Calculated properties

MACE-MPA-0+D3(BJ) (machine-learned potential) gives LiScNiSn [F-43m] a lowest optical-branch frequency at the BZ center (negative for an imaginary mode) of 181.7 cm-1. DFT (r2SCAN) predicts that Ca3Cu2O5 [Immm, orthorhombic] has a ΔE_f of -2.25 eV atom⁻¹. hybrid DFT (HSE06) predicts that Cs2I6LiY [Fm-3m, cubic] (+2% [110] uniaxial strain) has a V/N of 43.9 Å3/atom. r2SCAN+rVV10 gives Ag2AsBaSn [I4mm, tetragonal] a main component V_zz of the EFG tensor at Sn of 11.8 ×10²¹ V/m², a quadrupole asymmetry parameter for tin of 0.00, a main component V_zz of the EFG tensor at As of 13.6 ×10²¹ V/m², a quadrupole asymmetry parameter for arsenic of 0.00, an As NQCC (absolute value) of 102 MHz and a highest ν_NQR(As) of 51.0 MHz. r2SCAN+SOC gives holes in Tl6TeO12 [R-3] (remark: The undoped crystal's own electrons and holes change the coefficient by 10 μV/K or more up to 10²⁰ per cm³ at 300 K, up to 10²¹ at 600 K and up to 10²¹ at 900 K, and the second set's often at heavier doping and lower temperature too. Those values, of which some even have their sign reversed, hang on the gap, and on giving electrons and holes the same relaxation time. r2SCAN usually makes a gap too narrow. HSE06 gives these bands a gap of 0.81 eV; The holes are so heavy that they may hop rather than move in bands, which the calculation assumes) a highest power factor normalised by the relaxation time at room temperature of 11 ×10¹⁰ W/(m K² s), a highest power factor normalised by the relaxation time at 600 K of 7.0 ×10¹⁰ W/(m K² s) and a highest power factor normalised by the relaxation time at 900 K of 0.35 ×10¹⁰ W/(m K² s). TASK predicts that Ga substituting for Mo (6-fold site) in Mo3B2 [P4/mbm] (1 in 18) has a D(E) averaged from about 0.4 eV below to about 0.4 eV above E_F of 0.445 states/eV per atom. DFT (r2SCAN) predicts that Ag4CuLa5 [P4/mmm, tetragonal] has an interband contribution to ε_2 at 3 eV of 7.3 and an interband contribution to ε_2 at 5 eV of 5.1. r2SCAN+rVV10 gives rhombohedral KYS2 (10-11) covered by cubic TiC (100) (remark: this method failed a lab check: work of separation) a separation work of 0.31 J/m2. DFT (r2SCAN) gives Ta2W [P-3m1] an unscreened plasma energy of the conduction electrons of 6.83 eV, a lowest principal unscreened plasma frequency of 6.66 eV, an energy of the lowest plasmon mode of 23.43 eV, an α_s (opaque sample) of 36 %, a visible light transmission (VLT) through a 10 nm film of 25 % and a hyperbolic window width of 0.00 eV. r2SCAN+rVV10 gives BaCuGdTe3 [Cmcm, orthorhombic] an elastic constant C11 of 84.8 GPa, an elastic constant C12 of 30.7 GPa, an elastic constant C13 of 16.8 GPa, an elastic constant C22 of 57.2 GPa, an elastic constant C23 of 26.3 GPa and an elastic constant C33 of 83.3 GPa. DFT (r2SCAN) gives GeMgN4Sr3 [Pnna, orthorhombic] (T = 300 K) a lattice thermal conductivity along the a axis of 4.0 W/m·K, a b-axis lattice thermal conductivity of 4.1 W/m·K and a κ_ph ∥ c of 3.2 W/m·K. r2SCAN+U predicts that AcO8Sr3V2 [C2, monoclinic] has a mean Sr Bader volume of 16.1 Å3, a mean Ac Bader volume of 20.8 Å3, a mean V Bader volume of 7.1 Å3 and a mean O Bader volume of 13.4 Å3. DFT (r2SCAN) gives Na2NbS3 [P-1, triclinic] a main component V_zz of the EFG tensor at Nb of 4.51 ×10²¹ V/m², a quadrupole asymmetry parameter for niobium of 0.59, a Nb NQCC (absolute value) of 34.9 MHz and a highest ν_NQR(Nb) of 5.65 MHz. r2SCAN+D3(BJ)+SOC predicts that Au3Cu2 [I4/mmm] (remark: doubtful: it includes the strain energy of another functional's geometry) has a ΔE_f of -0.05 eV atom⁻¹. r2SCAN+rVV10 with HSE06 band edges predicts that an orthorhombic BiInO3 (010)/cubic BeS (110) heterostructure has a valence-band offset (BiInO3 minus BeS) of -0.701 eV and a conduction-band offset (BiInO3 minus BeS) of -0.941 eV. hybrid DFT (HSE06) predicts that Mg2VBr6 [C2/m] has a computed E_gap of 4.38 eV. DFT-PBEsol predicts that Mn5SeTe4 [I-4m2, tetragonal] (fixed Cd5SeTe4 cell) has an elastic stiffness coefficient c44 of 17.18 GPa, a largest on-site spin moment of 4.562 Bohr magnetons, a VRH Poisson's ratio of 0.291, a polycrystalline longitudinal sound velocity of 3.216 km/s, a transverse wave speed c_T in a polycrystalline solid of 1.745 km/s and a Debye temperature derived from elastic moduli of 180.9 K. r2SCAN+rVV10 gives CsK2Ag3Sb2 [R-3m] an energy above the convex hull of 0.0 meV per atom, a cohesive energy per atom of 2.64 eV atom⁻¹, a density ρ of 5.09 g/cm3 and a heat of formation with spin-orbit effects included of -0.425 eV atom⁻¹. DFT (LDA) predicts that As3BIn4Sb2 [Cm, monoclinic] (ε_biax = +2% in the (001) plane) has a computed E_gap of 0.00 eV. DFT (r2SCAN) predicts that Ca2GaPd4Sb3 [P-4m2, tetragonal] has an interband contribution to ε_2 at 0.5 eV of 61, an interband contribution to ε_2 at 0.75 eV of 33, an interband contribution to ε_2 at 1 eV of 24, an interband contribution to ε_2 at 1.25 eV of 19, an interband contribution to ε_2 at 1.5 eV of 17 and an interband contribution to ε_2 at 2 eV of 8.7. DFT (r2SCAN) gives CoLa5Pb3 [P6_3/mcm, hexagonal] a logarithmic volume derivative of the magnetic moment of 2.29 and a bulk modulus B of 47.9 GPa. DFT (r2SCAN) gives a (010)-oriented CsFO3S surface [P2_1/c, monoclinic] (terminated by OF over Cs) an outward displacement of the outermost F atoms relative to the slab centre of 0.13 Å and an outward displacement of the outermost O atoms relative to the slab centre of -0.10 Å. r2SCAN+rVV10 gives Se4SnZr [Cmc2_1, orthorhombic] a mean Zr Bader volume of 13.5 Å3, a mean Sn Bader volume of 22.1 Å3 and a mean Se Bader volume of 30.9 Å3. DFT (r2SCAN) gives rock salt CZr [Fm-3m, cubic] an rms Fermi velocity of 0.63 ×10⁶ m/s, a spin-summed density of states at the Fermi energy of 0.13 per eV per atom, a dimensionless electron–phonon coupling (EPC) strength λ of 0.19, an electron–phonon transport coupling constant λ_tr of 0.22 and an energy below which phonons contribute 50% of the transport coupling constant λ_tr of 54 meV. r2SCAN+U predicts that F4K2Mn [I4/mmm, tetragonal] has a shortest Mn–F bond length of 2.09 Å and a shortest K–F bond length of 2.57 Å. DFT (r2SCAN) gives Sc5PdAu4 [P4/mmm] an avg. Bader charge (Sc) of 1.65 e, an avg. Bader charge (Pd) of -1.62 e and an avg. Bader charge (Au) of -1.66 e. r2SCAN+U shifted to the HSE06 gap predicts that Ni3O11P3 [P2_1/c, monoclinic] has a long-wavelength refractive index of 2.34, an electronic dielectric constant of 5.49, a refractive index at 589 nm of 1.48, a static electronic birefringence of 0.729, a birefringence at 589 nm of 0.528 and a lowest photon energy with direct absorption coefficient α_dir ≥ 1 μm⁻¹ of 1.02 eV. r2SCAN+rVV10 gives GdI6Sb [C2, monoclinic] a n(I 5p) per atom summed over filled states of 5.2 and a centre of gravity of the occupied I 5p states with respect to the top of the valence band of -1.64 eV. DFT (r2SCAN) gives Rh2Y3 [P4/mbm, tetragonal] an Y 4d contribution to N(E_F) in states per eV per Y atom of 0.59 and a Rh 4d contribution to N(E_F) in states per eV per Rh atom of 0.27. DFT (r2SCAN) predicts that AlBrCuGaS3 [Cm, monoclinic] (+3% [001]/[010] shear strain) has a low-frequency dielectric constant of 7.6. DFT (r2SCAN) predicts that Rb2SiH6 [Fm-3m] (on the lattice of Cs2SiH6) (remark: without LO-TO splitting) has a maximum zone-center phonon frequency (no LO-TO splitting) of 1770 cm-1. Experiment gives unstrained Rb2SiH6 (Fm-3m) a highest zone-centre phonon of 1742 cm⁻¹ (powder, Raman). r2SCAN+rVV10 predicts that C8H12Br4 [P2_1/c, monoclinic] has a pressure coefficient of the band gap dE_g/dP of -48.6 meV/GPa, a computed band gap volume deformation potential of 0.59 eV, a computed derivative of the smallest direct gap with respect to ln V of 1.55 eV and a bulk modulus B of 12.1 GPa.